| crystal | case | functional | remark | result | experiment |
|---|---|---|---|---|---|
| chalcopyrite zinc germanium phosphide | - | revTPSS | without LO-TO splitting | top zone-centre optical mode 388 cm-1 | highest zone-centre phonon = 399 cm⁻¹ (optical phonon spectroscopy) |
| cubic indium oxide | substitutional ruthenium impurity at the indium site (Ru_In), 8a position with (x, y, z) = (0, 0, 0) | r2SCAN with HSE06 band edges | further charges may be stable | charge-state transition level (2+/+) referenced to the VBM 1.66 eV; charge-state transition level (2+/+) under the CBM 0.94 eV | - |